PBEsol predicts that AlY₂Zn [No. 123] has a cell volume per atom of 22 Å^3/atom.

r²SCAN+rVV10 gives AuBiF₆ [No. 225] a cell volume per atom of 20 Å^3/atom.

r²SCAN predicts that Sr2La3Cr2Ti2N10 [I4/mmm] has a cell volume per atom of 14 Å^3/atom.

As measured, YZn3 (Pnma) has a volume of 18.62 Å³/atom (diffraction). r²SCAN predicts that YZn₃ [No. 59] has a cell volume per atom of 18 Å^3/atom.